| Compound | Symmetry | System | Method | Remark | Result | observed |
|---|---|---|---|---|---|---|
| monoclinic Y₂RhSi₂ | C2/m, #12 | isolated Sb impurity | r²SCAN | it replaces Si | heat of solution at saturation 0.87 eV; change of volume 9.0 Å³ per solute atom | - |
| Mg3ZnS4 | Pmn21 | - | HSE | - | calculated band gap 4.25 eV | - |
| triclinic Tl₄Sb₄TeS₇ | P1, #1 | (01-1)-oriented surface | r²SCAN+rVV10 | - | surface energy 0.23 J/m² | - |
| tetragonal YNiIrGe₂ | I-4m2, #119 | - | HSE | - | sizes of the largest moments within atomic spheres (Ni) 0.70 μB; sizes of the largest moments within atomic spheres (Ir) 0.14 μB | - |
| rhombohedral CsKH₂ | R3m, #160 | on the lattice of CsRbH2 | B3LYP | - | calculated smallest direct gap 4.099 eV | - |
| orthorhombic RbTl₂F₃ | Pmc2₁, #26 | - | r²SCAN+rVV10 | - | calculated least direct gap with spin-orbit coupling 2.80 eV | - |
| Ba2CaC6O6N6 | R-3 | electrons | HSE06 with spin–orbit coupling | - | Seebeck coefficient at 300 K (doping 1e+18 per cm³) -736 μV/K; Seebeck coefficient at 300 K (doping 1e+19 per cm³) -538 μV/K; Seebeck coefficient at 300 K (doping 1e+20 per cm³) -340 μV/K; Seebeck coefficient at 300 K (doping 1e+21 per cm³) -146 μV/K | - |
| tetragonal ZnSb₂O₄ | P4₂/mbc, #135 | - | r²SCAN | - | share of the equilibrium shape on {001} 0.0 % | - |
| rhombohedral LiAuF₆ | R-3, #148 | - | r²SCAN+rVV10 | - | shear modulus 22 GPa; Young's modulus 54 GPa | - |
| orthorhombic K₂EuMgSb₂ | Pmc2₁, #26 | - | HSE | - | calculated band gap 1.00 eV | - |
| rhombohedral ZrSnSe₂ | R-3m, #166 | - | r²SCAN+rVV10 | - | plasma frequency 4.90 eV; rms Fermi velocity 7.05 ×10⁵ m/s; resistivity times mean free path 15.2 ×10⁻¹⁶ Ω m²; lowest plasma frequency 3.80 eV; highest plasma frequency 5.37 eV; resistivity times mean free path along best axis 13.0 ×10⁻¹⁶ Ω m² | - |
| Mn4GaC2 | Cmcm | - | r²SCAN | - | magnetic moment 1.42 μB per atom | - |
| tetragonal Al₃Zn₂Sn | P4/mmm, #123 | - | HSE | - | lowest optical phonon at the zone centre (negative if imaginary) -55.79 cm⁻¹ | - |
| Cr₃C₂(001) deposited on AlSb(100) | - | - | r²SCAN+rVV10 | this method failed a lab check: work of separation | work of separation 2.25 J/m² | - |
| HfSSe on MoS2 | - | - | r²SCAN+rVV10 with HSE06 band edges | this method failed a lab check: barrier for holes | hole barrier from the lower sheet into the upper -0.0412 eV | - |
| PdRh2Te4 | C2/m | - | r²SCAN | - | electrons per atom (filled shells, Pd 4d) 9.3; band centre from the Fermi level (filled shells, Pd 4d) -3.21 eV; electrons per atom (filled shells, Rh 4d) 8.4; band centre from the Fermi level (filled shells, Rh 4d) -2.72 eV; electrons per atom (filled shells, Te 5s) 1.8; band centre from the Fermi level (filled shells, Te 5s) -11.95 eV | - |
| monoclinic CaSe₂ | C2/c, #15 | - | r²SCAN+rVV10 | - | elastic constant (C11) 114 GPa; elastic constant (C12) 36.6 GPa; elastic constant (C13) 16.3 GPa; elastic constant (C22) 62.1 GPa; elastic constant (C23) 36.2 GPa; elastic constant (C33) 70.2 GPa | - |
| CuAl2Se4 | I-42m | - | anisotropic Eliashberg theory in r²SCAN | - | superconducting temperature by anisotropic Eliashberg theory in r2SCAN, with any correction for spin-orbit coupling 0.0 K | - |
| orthorhombic MgHg₂S₃ | Cmc2₁, #36 | p-type carriers | r²SCAN with spin–orbit coupling | The undoped crystal's own electrons and holes change the coefficient by 10 μV/K or more up to 10¹⁸ per cm³ at 900 K, and the second set's often at heavier doping and lower temperature too. Those values hang on the gap, and on giving electrons and holes the same relaxation time. r2SCAN usually makes a gap too narrow. HSE06 gives these bands a gap of 1.74 eV | Seebeck coefficient at 600 K (doping 1e+18 per cm³) 684 μV/K; Seebeck coefficient at 600 K (doping 1e+19 per cm³) 487 μV/K; Seebeck coefficient at 600 K (doping 1e+20 per cm³) 294 μV/K; Seebeck coefficient at 600 K (doping 1e+21 per cm³) 128 μV/K | - |
| rhombohedral CsTlO₂ | R-3m, #166 | -2.25% biaxial strain in the (0001) plane, other dimensions held | PBEsol+SOC | - | calculated smallest direct gap 1.328 eV | - |
| tetragonal La₅AgS₈ | I-4, #82 | +1.6% biaxial strain in the (100) plane, other dimensions held | HSE | doubtful | hole mass (harmonic mean over directions) 1.096 m_e | - |
| tetragonal LaCeCu₂O₂Te₂ | P4mm, #99 | - | r²SCAN | - | mean Bader basin volume (La) 19.9 Å³; mean Bader basin volume (Ce) 19.4 Å³; mean Bader basin volume (Cu) 14.7 Å³; mean Bader basin volume (O) 13.4 Å³; mean Bader basin volume (Te) 33.0 Å³ | - |
| monoclinic ZrTiTe₄ | P2/m, #10 | +2% uniaxial strain along [001] | r²SCAN+D3(BJ) | - | lattice constant a 6.568 Å; lattice constant b 3.871 Å; lattice constant c 6.872 Å; density 6.171 g/cm³; mean distance to the nearest neighbour 2.812 Å; shortest distance from Ti to its first shell of neighbours 2.787 Å | ZrTiTe4 (P2/m): c = 6.55 Å (X-ray diffraction, on the paper's own axes) |
| V2O3 | Ia-3 | - | r²SCAN | - | mean surface energy of the equilibrium shape 1.04 J/m²; flatness of the equilibrium shape 1; elongation of the equilibrium shape 1; formation energy of a 5 nm particle -2.535 eV per atom | - |
| Li2ZnSnTe4 | Pc | - | r²SCAN+rVV10 | - | volume 31.0 Å³ per atom | - |
| Hf2MnFe | P4/mmm | - | r²SCAN | - | mean interband ε2 from 800 to 2500 nm 22 | - |
| monoclinic Mn₂Ga₉ | P2₁/c, #14 | - | r²SCAN | - | magnetic moment 0.00 μB per atom | - |
| monoclinic KMgCuS₂ | P2/c, #13 | at 1.5 GPa | r²SCAN | without LO-TO splitting | highest zone-center phonon 422 cm⁻¹ | - |
| orthorhombic La₂PdCu₃ | Fmmm, #69 | - | r²SCAN | - | resistivity times mean free path along worst axis 16.7 ×10⁻¹⁶ Ω m² | - |
| MgNbRh2 | I4/mmm | - | r²SCAN | - | nearest neighbours (Mg–Rh) 2.72 Å; nearest neighbours (Nb–Rh) 2.72 Å | - |
| Zr₅Ge₃(10-10) deposited on SiGe(110) | - | - | r²SCAN+rVV10 | this method failed a lab check: work of separation | work of separation 3.22 J/m² | - |
| La2Ag2Ga3 | C2/m | - | r²SCAN | - | colour CIELAB (L*) 81; colour CIELAB (a*) -2; colour CIELAB (b*) 3; colour CIELAB (C*) 4 | - |